LuCrO4 in I41/a; DFT-PBEsol; largest atomic moment: 0.74 μB; magnetisation: 0.18 T; size of the spin polarisation at Fermi level: 100 %; lead of parallel spins over the best other order: 13 meV per magnetic atom
Sr2CaBi2Cu2O8 in I4/mmm; DFT-r2SCAN; largest atomic moment: 0.32 μB; magnetisation: 0.00 T; size of the spin polarisation at Fermi level: 0.0 %; lead of parallel spins over the best other order: -13 meV per magnetic atom
Sc7As3 in No. 186; DFT-r2SCAN (remark: the magnetic order is undecided); largest atomic moment: 0.17 μB; magnetisation: 0.06 T; size of the spin polarisation at Fermi level: 29 %; lead of parallel spins over the best other order: 3 meV per magnetic atom
PuCe3O8 in No. 65; DFT-r2SCAN; largest atomic moment: 3.58 μB; magnetisation: 0.29 T; lead of parallel spins over the best other order: 1 meV per magnetic atom
MnAgSi2O6 in No. 15; DFT-r2SCAN; largest atomic moment: 3.28 μB; magnetisation: 0.42 T; lead of parallel spins over the best other order: 1 meV per magnetic atom
MnCu2Zn in Fm-3m; DFT-r2SCAN; largest atomic moment: 3.84 μB; magnetisation: 0.90 T; size of the spin polarisation at Fermi level: 30 %; lead of parallel spins over the best other order: 72 meV per magnetic atom
SnTi2B in No. 160; DFT-r2SCAN; largest atomic moment: 0.76 μB; magnetisation: 0.00 T; size of the spin polarisation at Fermi level: 0.0 %; lead of parallel spins over the best other order: -10.8 meV per magnetic atom
CoCd3O5 in No. 129; r²SCAN+U; largest atomic moment: 2.97 μB; magnetisation: 0.00 T; lead of parallel spins over the best other order: -89 meV per magnetic atom
Ca2VWO6 in P21/c; DFT-r2SCAN; largest atomic moment: 1.80 μB; magnetisation: 0.00 T; lead of parallel spins over the best other order: -87 meV per magnetic atom
TiCr2MgO6 in No. 146; r²SCAN+U; largest atomic moment: 2.46 μB; magnetisation: 0.70 T; lead of parallel spins over the best other order: 2 meV per magnetic atom
AgF2 (silver difluoride) in No. 5; DFT-r2SCAN; largest atomic moment: 0.47 μB; magnetisation: 0.00 T; lead of parallel spins over the best other order: -68.8 meV per magnetic atom [experiment: AgF2 (Pbca): ordered moment = 0.7 μB (powder, for Ag, neutron diffraction)]
CsAg2F5 in I41md; DFT-r2SCAN; largest atomic moment: 0.45 μB; magnetisation: 0.00 T; lead of parallel spins over the best other order: -55 meV per magnetic atom
V2LiF7 in No. 15; r²SCAN+U (remark: the magnetic order is undecided); largest atomic moment: 1.51 μB; magnetisation: 0.42 T; lead of parallel spins over the best other order: 0.0 meV per magnetic atom
Na2Mn2Cl7 in C2/m; r²SCANh; largest atomic moment: 4.11 μB; magnetisation: 0.40 T; lead of parallel spins over the best other order: 0.0 meV per magnetic atom
TiSc3 in No. 194; DFT-PBE; largest atomic moment: 0.51 μB; magnetisation: 0.00 T; size of the spin polarisation at Fermi level: 0.0 %; lead of parallel spins over the best other order: -3 meV per magnetic atom
gamma2-Al8Mn5; DFT-r2SCAN; largest atomic moment: 3.19 μB; magnetisation: 0.00 T; size of the spin polarisation at Fermi level: 0.0 %; lead of parallel spins over the best other order: -30 meV per magnetic atom
Ni2Ca in No. 191; DFT-r2SCAN; largest atomic moment: 0.08 μB; magnetisation: 0.02 T; size of the spin polarisation at Fermi level: 79 %; lead of parallel spins over the best other order: 1 meV per magnetic atom
RuUGe in No. 62; DFT-r2SCAN; largest atomic moment: 1.65 μB; magnetisation: 0.00 T; size of the spin polarisation at Fermi level: 0.0 %; lead of parallel spins over the best other order: -7 meV per magnetic atom
Bi3CuSm5 in No. 62; DFT-r2SCAN (remark: 4f moments left out; the magnetic order is undecided); largest atomic moment: 0.06 μB; magnetisation: 0.03 T; size of the spin polarisation at Fermi level: 23 %; lead of parallel spins over the best other order: 0.0 meV per magnetic atom
Cu6GdO8Cl in No. 225; DFT-r2SCAN (remark: the magnetic order is undecided); largest atomic moment: 6.84 μB; magnetisation: 0.18 T; size of the spin polarisation at Fermi level: 91 %; lead of parallel spins over the best other order: -3 meV per magnetic atom
CrYSbO6 in No. 5; r²SCAN+U; largest atomic moment: 1.70 μB; magnetisation: 0.21 T; lead of parallel spins over the best other order: 1 meV per magnetic atom
Fe9Ge3O16 in No. 160; DFT-r2SCAN (remark: the magnetic order is undecided); largest atomic moment: 3.52 μB; magnetisation: 1.12 T; size of the spin polarisation at Fermi level: 100 %; lead of parallel spins over the best other order: -71.8 meV per magnetic atom
Pd2MnSc in No. 131; DFT-r2SCAN; largest atomic moment: 4.24 μB; magnetisation: 0.00 T; size of the spin polarisation at Fermi level: 0.0 %; lead of parallel spins over the best other order: -11 meV per magnetic atom
Au2Fe6NbGe4 in No. 191; DFT-r2SCAN; largest atomic moment: 2.75 μB; magnetisation: 0.00 T; size of the spin polarisation at Fermi level: 0.0 %; lead of parallel spins over the best other order: -21 meV per magnetic atom
Rh2CsSe2 in No. 139; DFT-PBE; largest atomic moment: 0.39 μB; magnetisation: 0.09 T; size of the spin polarisation at Fermi level: 30 %; lead of parallel spins over the best other order: 0.0 meV per magnetic atom
MnCaSi in No. 129; DFT-r2SCAN; largest atomic moment: 3.75 μB; magnetisation: 0.00 T; lead of parallel spins over the best other order: -297 meV per magnetic atom [experiment: ordered moment = 3.27 μB (powder, for Mn, neutron diffraction)]
EuAs2O4 in No. 41; DFT-r2SCAN (remark: the magnetic order is undecided); largest atomic moment: 6.63 μB; magnetisation: 0.00 T; size of the spin polarisation at Fermi level: 0.0 %; lead of parallel spins over the best other order: -1 meV per magnetic atom
monoclinic iron monogermanide; DFT-PBE; largest atomic moment: 1.95 μB; magnetisation: 0.39 T; size of the spin polarisation at Fermi level: 11 %; lead of parallel spins over the best other order: -2 meV per magnetic atom [experiment: ordered moment = 1.85 μB (monoclinic (CoGe type), for Fe, 20 K, 4i site); FeGe (cubic B20, P213): saturation moment per atom = 0.5 μB]
RuOF3 in No. 136; r²SCAN+rVV10; largest atomic moment: 1.19 μB; magnetisation: 0.00 T; lead of parallel spins over the best other order: -243 meV per magnetic atom
CsCuNiF6 in Imma; DFT-r2SCAN; largest atomic moment: 1.42 μB; magnetisation: 0.00 T; size of the spin polarisation at Fermi level: 96 %; lead of parallel spins over the best other order: -84.2 meV per magnetic atom
MnPbCs4Se4 in No. 23; DFT-PBE; largest atomic moment: 4.14 μB; magnetisation: 0.00 T; lead of parallel spins over the best other order: -1 meV per magnetic atom
CsCrS2 in R-3m; DFT-r2SCAN (remark: the magnetic order is undecided); largest atomic moment: 2.88 μB; magnetisation: 0.38 T; lead of parallel spins over the best other order: 0.0 meV per magnetic atom